Simulation summary

formula & symmetry & theory & bulk modulus B$_0$ [GPa] & experiment \\
\hline
Ba$_2$Zn$_3$Si & Fmmm & r2SCAN & 38 & - \\
BaZn2AlGe & I4mm & r2SCAN & 56 & - \\
AlKFr₂Cl₆ & Fm3̄m, #225 & PBEsol & 21 & - \\
Ag$_2$In$_3$Bi & Fmm2 & PET-OMat-S (machine-learned potential) & 43 & - \\
CdIn$_4$I$_6$ & P4/mnc & r2SCAN+rVV10 & 19 & - \\
zinc-blende ZnS & - & r2SCAN+D4 & 81 & bulk modulus 77.1 GPa (cubic) \\
Sr$_3$BiO & Pm-3m & r2SCAN+rVV10 & 44 & - \\
Zr12ZnIn3 & P4/mmm & r2SCAN & 99 & - \\
ScIn$_2$S$_4$ & P1 & r2SCAN+rVV10 & 46 & - \\
HfNF & P2$_1$/c & r2SCAN & 157 & - \\
Hf$_2$IrAl$_8$ & P4/mmm & r2SCAN & 123 & - \\
Cu3Au-type MnPd$_3$ & - & r2SCAN & 162 & - \\
Ni$_6$GaSn & P4/mmm & r2SCAN & 193 & - \\
C$_6$H$_{12}$CoN$_8$O$_8$ & P-1 & r2SCAN+rVV10 & 21 & - \\
ScVSb & Pnma & MACE-MPA-0 (machine-learned potential) & 88 & - \\
1T-ZrS$_2$ & P-3m1 & r2SCAN+rVV10 & 38 & bulk modulus 32.7 GPa (powder, synchrotron XRD without pressure medium) \\
perovskite ScVO$_3$ & - & r2SCAN+U & 202 & - \\
LaPt$_2$Cu$_3$ & Cmmm & r2SCAN & 150 & - \\
orthorhombic gadolinium ferrite & - & r2SCAN+U & 191 & bulk modulus 182 GPa (GdFeO3-type perovskite, isothermal, from high-pressure compression) \\
Y$_2$Ir$_3$Si$_5$ & Ibam & r2SCAN & 176 & - \\
SmMoO$_4$Cl & C2/m & r2SCAN & 75 & - \\
Sr$_2$Pt$_6$AlP & R-3m & r2SCAN & 123 & - \\
antiperovskite Sm$_3$TlC & - & r2SCAN & 74 & - \\
Ba2ZnOsO6 & Fm-3m & r2SCAN & 144 & - \\